Calculated properties

| Formula | Space group | lab value | Method | Modulus of rigidity [GPa] | Young's modulus [GPa] |
|---|---|---|---|---|---|
| monoclinic RuPo2 | P21/m | - | r²SCAN+rVV10 | 23 | 60 |
| cubic RuSe2 (ruthenium diselenide) | Pa-3 | - | r²SCAN+rVV10 | 106 | 259 |
| Ba5Sc4O11 | I4/mmm | - | DFT-r2SCAN | 50 | 129 |
| orthorhombic RbCuCrF6 | Pnma | - | r²SCAN+rVV10 | 20 | 55 |
| TiVIr3Zn | P4/nmm | - | DFT-r2SCAN | 110 | 289 |
| Sr2HoWO6 | C2/m | - | r²SCAN+U | 63 | 166 |
| orthorhombic TlAuS | Pmma | - | r²SCAN+rVV10 | 5 | 16 |
| U2BC2 | I4/mmm | - | DFT-r2SCAN | 100 | 256 |
| cubic TiTc2Si | Fm-3m | - | DFT-r2SCAN | 93 | 248 |
| HfMoSn4 | F222 | - | DFT-r2SCAN | 45 | 117 |
| trigonal HfBe2C2 | P-3m1 | - | DFT-r2SCAN | 216.1 | 490 |
| hexagonal EuAgSb | P63/mmc | shear modulus 30.4 GPa (hexagonal, Ag site fully occupied, ceramic, ultrasonic sound velocities), Young's modulus 75.5 GPa (hexagonal, Ag site fully occupied, ceramic, ultrasonic sound velocities) | DFT-r2SCAN | 30.6 | 76 |